Rh2MoGa (space group P4/mmm, no. 123); DFT (r2SCAN); E_hull: 0.0 meV per atom; cohesion energy: 5.30 eV per atom; DOS at the Fermi level: 0.39 per eV per atom; Sommerfeld constant without mass enhancement: 3.72 mJ/(mol K²); volumetric mass density: 11.02 g/cm3
Ca2BeGe2O7 (space group P-421m, no. 113); DFT (r2SCAN); vibrational entropy S_vib at T = 50 K: 16 J/(mol K); vibrational entropy S_vib at T = 100 K: 55 J/(mol K); vibrational entropy S_vib at T = 200 K: 143 J/(mol K); vibrational entropy S_vib at T = 298 K: 218 J/(mol K); vibrational entropy S_vib at T = 600 K: 390 J/(mol K); vibrational entropy S_vib at T = 1000 K: 533 J/(mol K)
La2CoAuC (space group P4/mmm); PBEsol+DMFT; Sommerfeld coefficient γ: 7.240 mJ/(mol K²)
Co21Sn2B6 (space group Fm-3m, no. 225); DFT (r2SCAN); E_hull: 39 meV per atom; cohesion energy: 5.01 eV per atom; DOS at the Fermi level: 0.93 per eV per atom; Sommerfeld constant without mass enhancement: 63.8 mJ/(mol K²); volumetric mass density: 8.80 g/cm3; heat of formation with spin-orbit effects included: -0.079 eV per atom
Ni3Sb (space group I4/mmm, no. 139); PBEsol+DMFT; Sommerfeld coefficient γ: 10.864 mJ/(mol K²)
Ba2Au6InAl (space group C2/m, no. 12); DFT (r2SCAN); E_hull: 74 meV per atom; cohesion energy: 3.66 eV per atom; DOS at the Fermi level: 0.36 per eV per atom; Sommerfeld constant without mass enhancement: 8.5 mJ/(mol K²); volumetric mass density: 10.22 g/cm3; heat of formation with spin-orbit effects included: -0.597 eV per atom
LuCo3P2 (space group Pmmn, no. 59); DFT (r2SCAN); E_hull: 2 meV per atom; cohesion energy: 5.10 eV per atom; DOS at the Fermi level: 0.44 per eV per atom; Sommerfeld constant without mass enhancement: 6.18 mJ/(mol K²); volumetric mass density: 9.13 g/cm3
LiHo3Ge2O8F2 (space group C2/c, no. 15); DFT (r2SCAN); heat capacity at constant volume (50 K): 54 J/(mol K); heat capacity at constant volume (100 K): 139 J/(mol K); heat capacity at constant volume (200 K): 251 J/(mol K); heat capacity at constant volume (298 K): 309 J/(mol K); heat capacity at constant volume (600 K): 370 J/(mol K); heat capacity at constant volume (1000 K): 387 J/(mol K)
Ru5NiSi6 (space group C2/m, no. 12), under uniaxial strain of +2% in the [010] direction; PBEsol+DMFT; Sommerfeld coefficient γ: 16.88 mJ/(mol K²)
ScPd8 (space group I4/mmm, no. 139); PBEsol+DMFT; Sommerfeld coefficient γ: 19.512 mJ/(mol K²)
Y2MgPd9 (space group P4/mmm, no. 123); DFT (r2SCAN); E_hull: 13 meV per atom; cohesion energy: 4.64 eV per atom; DOS at the Fermi level: 0.73 per eV per atom; Sommerfeld constant without mass enhancement: 20.8 mJ/(mol K²); volumetric mass density: 9.70 g/cm3
Eu3InO (space group Pm-3m, no. 221); a learned potential, quasi-harmonic to first order, at constant pressure, without any electrons' part, on a structure that the potential relaxed and DFT didn't; heat capacity at constant pressure at 300 K by a learned potential: 123.0 J/(mol K)
Fe2As3 (space group R-3c, no. 167); DFT (r2SCAN); E_hull: 110 meV per atom; cohesion energy: 3.60 eV per atom; DOS at the Fermi level: 0.13 per eV per atom; Sommerfeld constant without mass enhancement: 1.55 mJ/(mol K²); volumetric mass density: 7.03 g/cm3
a-Ge0.25Si0.32Se0.43; r2SCAN+rVV10 (remark: a learned potential made the glass); vibrational entropy (300 K): 3.96 k_B per atom; zero-point vibrational energy (ZPVE): 38.8 meV per atom
Sc3InAl (space group Cmcm, no. 63); DFT (r2SCAN); E_hull: 81 meV per atom; cohesion energy: 4.01 eV per atom; DOS at the Fermi level: 0.68 per eV per atom; Sommerfeld constant without mass enhancement: 8.00 mJ/(mol K²); volumetric mass density: 4.24 g/cm3
MgCd2STe2 (space group Cm, no. 8); DFT (PBEsol); lowest zone-centre optic mode frequency (negative when imaginary): 39.75 cm^-1; mean coefficient of linear thermal expansion at T = 300 K: 3.895 ppm/K; Grüneisen constant γ at 300 K: 0.406; heat capacity at 300 K under constant pressure: 142.20 J/(mol K); S_298.15: 247.50 J/(mol K)
CoNi2Sn4 (space group C2/m); PBEsol+DMFT; Sommerfeld coefficient γ: 11.137 mJ/(mol K²)
CrSnSe3 (space group P21/m, no. 11); r2SCAN+rVV10; E_hull: 39 meV per atom; cohesion energy: 3.67 eV per atom; DOS at the Fermi level: 0.17 per eV per atom; Sommerfeld constant without mass enhancement: 2.00 mJ/(mol K²); volumetric mass density: 5.78 g/cm3; heat of formation with spin-orbit effects included: -0.604 eV per atom
HfV2Ga4 (space group I4/mmm); PBEsol+DMFT; Sommerfeld coefficient γ: 6.622 mJ/(mol K²)
wurtzite AlN (space group P63mc); DFT (PBEsol); mean coefficient of linear thermal expansion at T = 300 K: 2.986 ppm/K; Grüneisen constant γ at 300 K: 0.747; heat capacity at 300 K under constant pressure: 30.58 J/(mol K); S_298.15: 20.86 J/(mol K) [observed: linear thermal expansion coefficient = 4.6 10⁻⁶/K (98% AlN ceramic), heat capacity = 30 J/(mol K) (wurtzite, 300 K), standard entropy = 20.2 J/(mol K) (298.15 K, evaluated compilation)]
SrMgAu4Zn2 (space group R-3m, no. 166); DFT (r2SCAN); E_hull: 89 meV per atom; cohesion energy: 3.00 eV per atom; DOS at the Fermi level: 0.34 per eV per atom; Sommerfeld constant without mass enhancement: 6.40 mJ/(mol K²); volumetric mass density: 10.74 g/cm3; heat of formation with spin-orbit effects included: -0.484 eV per atom
SrPtAs (space group P63/mmc, no. 194); PBEsol+SOC; superconducting gap Δ: 0.50 meV; spread in the pairing gap Δ: 43 %; London magnetic penetration depth: 56 nm; coherence length in the superconducting state: 130 nm; electronic heat capacity coefficient renormalised by electron-phonon coupling: 7.7 mJ/(K² mol of formula units); Fermi-level density of states g(EF) summed over spin: 0.63 per eV per atom [observed: Sommerfeld coefficient = 7.32 mJ/(mol K²)]
Ta3Mo (space group P2/m); PBEsol+DMFT; Sommerfeld coefficient γ: 9.920 mJ/(mol K²)
Zn3Se2S (space group Cc, no. 9); DFT (r2SCAN); heat capacity at constant volume (50 K): 44.4 J/(mol K); heat capacity at constant volume (100 K): 91.8 J/(mol K); heat capacity at constant volume (200 K): 129.0 J/(mol K); heat capacity at constant volume (298 K): 139.8 J/(mol K); heat capacity at constant volume (600 K): 147.0 J/(mol K); heat capacity at constant volume (1000 K): 148.8 J/(mol K)
Sr3PdZn (space group P21/m); DFT (r2SCAN); E_hull: 45 meV per atom; cohesion energy: 2.52 eV per atom; DOS at the Fermi level: 0.83 per eV per atom; Sommerfeld constant without mass enhancement: 9.75 mJ/(mol K²); volumetric mass density: 4.14 g/cm3
WRh6Sb (space group P4/mmm); DFT (r2SCAN); E_hull: 0.0 meV per atom; cohesion energy: 5.70 eV per atom; DOS at the Fermi level: 0.44 per eV per atom; Sommerfeld constant without mass enhancement: 8.40 mJ/(mol K²); volumetric mass density: 13.11 g/cm3; heat of formation with spin-orbit effects included: -0.294 eV per atom
TiRuFeAl (110) surface (space group F-43m, no. 216), 4.2 Å thick; PBEsol+DMFT; Sommerfeld coefficient γ: 36.408 mJ/(mol K²)
Hf6C3ON2 (space group C2/m, no. 12); DFT (r2SCAN); E_hull: 38 meV per atom; cohesion energy: 7.80 eV per atom; DOS at the Fermi level: 0.22 per eV per atom; Sommerfeld constant without mass enhancement: 6.2 mJ/(mol K²); volumetric mass density: 13.17 g/cm3; heat of formation with spin-orbit effects included: -1.674 eV per atom
Ag3Sn; DFT (r2SCAN); excess volume relative to the pure elements: -5.20 %; ΔHf: -5.16 kJ/mol; energy with respect to the most stable combination of other phases: -5.2 kJ/mol
Ag5Te2Se2 (space group C2/m); r2SCAN+rVV10; E_hull: 93 meV per atom; cohesion energy: 2.92 eV per atom; DOS at the Fermi level: 0.32 per eV per atom; Sommerfeld constant without mass enhancement: 6.84 mJ/(mol K²); volumetric mass density: 7.34 g/cm3; heat of formation with spin-orbit effects included: -0.002 eV per atom
PtS (space group P42/mmc, no. 131); PET-OMAD-S (machine-learned potential); S_298.15: 59.38 J/(mol K) [observed: standard entropy = 13.16 cal/(mol K) (cooperite, 298.15 K)]
Ta3V3SiGe2 (space group P-62m, no. 189); PBEsol+DMFT; Sommerfeld coefficient γ: 49.932 mJ/(mol K²)